Simulation summary

tetragonal Ag3 Ca1 Mg2 in P4/mmm
functional: r²SCAN
energy above hull: 33 meV/atom
cohesive energy: 2.56 eV/atom
states at Fermi level: 0.38 per eV per atom
unenhanced Sommerfeld coefficient: 5.40 mJ/(mol K²)
density: 5.61 g/cm³

cubic Ba2 Fe1 Pt1 Zn6 in Fm-3m
functional: PBEsol+DMFT
electronic heat capacity coefficient γ: 16.34 mJ/(mol K²)

orthorhombic O4 Si1 Te1 Y2 in Pbcm
functional: r²SCAN, harmonic, at constant volume
harmonic heat capacity at 298 K by r2SCAN: 152.0 J/(mol K)

orthorhombic Rh4 Sc1 Zr3 in Pmmm
functional: r²SCAN
energy above hull: 56 meV/atom
cohesive energy: 6.22 eV/atom
states at Fermi level: 0.79 per eV per atom
unenhanced Sommerfeld coefficient: 14.88 mJ/(mol K²)
density: 8.70 g/cm³

monoclinic Ba2 Ga2 Zn3 in C2/m
functional: r²SCAN
energy above hull: 71 meV/atom
cohesive energy: 2.35 eV/atom
states at Fermi level: 0.64 per eV per atom
unenhanced Sommerfeld coefficient: 10.50 mJ/(mol K²)
density: 5.44 g/cm³

monoclinic Fe3 Ir8 in C2/m
functional: PBEsol+DMFT
electronic heat capacity coefficient γ: 54.27 mJ/(mol K²)

trigonal Cr2 N4 Nb1 W1 in P3m1, -0.8% biaxial strain parallel to (0001)
functional: PBEsol+DMFT
electronic heat capacity coefficient γ: 10.016 mJ/(mol K²)

hexagonal Al1 Au2 Hf1 in P6_3/mmc
functional: r²SCAN
energy above hull: 54 meV/atom
cohesive energy: 4.72 eV/atom
states at Fermi level: 0.44 per eV per atom
unenhanced Sommerfeld coefficient: 4.12 mJ/(mol K²)
density: 13.67 g/cm³
formation energy with spin-orbit coupling: -0.560 eV/atom

orthorhombic Na2 Pt1 S2 in Cmc2_1
functional: r²SCAN
vibrational entropy (50 K): 17.0 J/(mol K)
vibrational entropy (100 K): 53.5 J/(mol K)
vibrational entropy (200 K): 117.0 J/(mol K)
vibrational entropy (298 K): 161.0 J/(mol K)
vibrational entropy (600 K): 244.5 J/(mol K)
vibrational entropy (1000 K): 307.5 J/(mol K)

L12 TiRh3
functional: r²SCAN
heat capacity at constant pressure at 300 K: 98.0 J/(mol K)
specific heat at 300 K: 0.275 J/(g K)
electrons part of heat capacity: 2.4 J/(mol K)

tetragonal Cu2ZnSnS4 (CZTS) in I-42m
functional: r²SCAN, harmonic
vibrational entropy at 298 K by r2SCAN: 253.6 J/(mol K)
highest phonon at Γ without the LO shift by r2SCAN: 349 cm⁻¹
most imaginary phonon (negative, or 0 if there is none) by r2SCAN: 0 cm⁻¹
lowest optical phonon at Γ (negative if imaginary) by r2SCAN: 75 cm⁻¹
mean phonon frequency by r2SCAN: 198 cm⁻¹
zero-point energy by r2SCAN: 36.8 meV per atom
experimental value: Cu2ZnSnS4 (I-4): highest zone-centre phonon 352 cm⁻¹ (single crystal, polarised Raman scattering)

orthorhombic BaCl2·H2O in Pnma
functional: r²SCAN
isochoric heat capacity (50 K): 40.2 J/(mol K)
isochoric heat capacity (100 K): 75.6 J/(mol K)
isochoric heat capacity (200 K): 102.6 J/(mol K)
isochoric heat capacity (298 K): 112.8 J/(mol K)
isochoric heat capacity (600 K): 124.2 J/(mol K)
isochoric heat capacity (1000 K): 131.4 J/(mol K)
experimental value: heat capacity 117.9 J/(mol K) for BaCl2(H2O) (298.15 K)

orthorhombic Cr4 Si5 Ti2 in Ibam
functional: r²SCAN
energy above hull: 0.0 meV/atom
cohesive energy: 4.72 eV/atom
states at Fermi level: 0.56 per eV per atom
unenhanced Sommerfeld coefficient: 14.4 mJ/(mol K²)
density: 5.28 g/cm³

hexagonal N6 Nb5 in P6_3/mcm
functional: r²SCAN
volume at 300 K: 11.22 Å³/atom
density at 300 K: 7.38 g/cm³
static bulk modulus: 287 GPa
bulk modulus at 0 K: 281 GPa
bulk modulus at 300 K: 278 GPa
heat capacity at constant pressure at 300 K: 207 J/(mol K)
experimental value: volume 11.02 Å³/atom (diffraction)

SrCaTe2 in R-3m
functional: PET-OMAD-S (machine-learned potential)
lowest optical phonon at the zone centre (negative if imaginary): 87.03 cm⁻¹
mean linear thermal expansion coefficient at 300 K: 10.75 10⁻⁶/K
thermal expansion coefficient across the c axis at 300 K: 8.962 10⁻⁶/K
thermal expansion coefficient along the c axis at 300 K: 14.33 10⁻⁶/K
mean Grüneisen parameter at 300 K: 0.998
heat capacity at constant pressure at 300 K: 98.16 J/(mol K)

V3W2Mo3 in Immm
functional: r²SCAN
energy above hull: 18 meV/atom
cohesive energy: 5.96 eV/atom
states at Fermi level: 0.47 per eV per atom
unenhanced Sommerfeld coefficient: 8.80 mJ/(mol K²)
density: 11.37 g/cm³
formation energy with spin-orbit coupling: -0.097 eV/atom